Computed values

In experiments on NbAs (Weyl semimetal phase, I41md), the Debye temperature is 450 K (single crystal, calorimetric, thermal relaxation calorimetry). When NbAs [P-6m2] is calculated with LDA, the elastic-constant Debye temperature TD is 471.0 K.
We ran PBEsol on TiAgGa2 [I-4m2] and found that its elastic-constant Debye temperature TD is 323.3 K.
We ran PBEsol on TiWN [P3m1] and found that its elastic-constant Debye temperature TD is 513.0 K.
We ran PBEsol on CsCl-type CaPd [Pm-3m] and found that its elastic-constant Debye temperature TD is 230.0 K.
We ran PBEsol on BaCa2Sb2 [P-3m1] and found that its elastic-constant Debye temperature TD is 204.6 K.
When L10 PdAu is calculated with PBEsol (remark: doubtful), the elastic-constant Debye temperature TD is 239.5 K.
We ran PBEsol on chalcopyrite LiGaTe2 (at p = 1 GPa) and found that its elastic-constant Debye temperature TD is 174.8 K.
We ran PBEsol on TiTaN2 [P-3m1] and found that its elastic-constant Debye temperature TD is 689.2 K.
When HfSiS4 [I41/amd] is calculated with PBEsol, the elastic-constant Debye temperature TD is 386.8 K.
We ran r2SCAN on TiRhAl2 [P4/mmm] and found that its elastic-constant Debye temperature TD is 482.1 K.
We ran PBEsol on NbP2 [C2/m] and found that its elastic-constant Debye temperature TD is 590.5 K.
We ran PBEsol on ScAl2N3 [P3m1] and found that its elastic-constant Debye temperature TD is 628.5 K.